{"compound": "LaRh(BO3)2", "space_group": "R-3", "method": "r²SCAN", "rms displacement of O along c at 298 K [Å]": 0.111, "298 K rms displacement ⟨u_⊥c²⟩^(1/2) of oxygen atoms [Å]": 0.087}
{"compound": "K5OsO6", "space_group": "C2/m", "system": "Os-189 Mossbauer data", "method": "r²SCAN", "isomer shift δ at the Os site referred to the iridium-189 source [mm/s]": -1.69}
{"compound": "CaCuO2", "space_group": "P4/mmm", "method": "r²SCAN", "remark": "without LO-TO splitting", "ω_max(Γ) [1/cm]": 602, "experiment": "CaCuO2 (infinite-layer, P4/mmm): highest zone-centre phonon = 573 cm⁻¹ (film, 300 K, infrared reflectivity)"}
{"compound": "AlO", "space_group": "Imm2", "method": "GGA-PBEsol", "directionally averaged hole effective mass (harmonic mean) [m₀]": 1.387, "GH [GPa]": 41.38, "E_Hill [GPa]": 109.8, "Poisson's ratio (Voigt–Reuss–Hill average)": 0.327, "longitudinal sound velocity vl (polycrystalline) [km s⁻¹]": 8.132}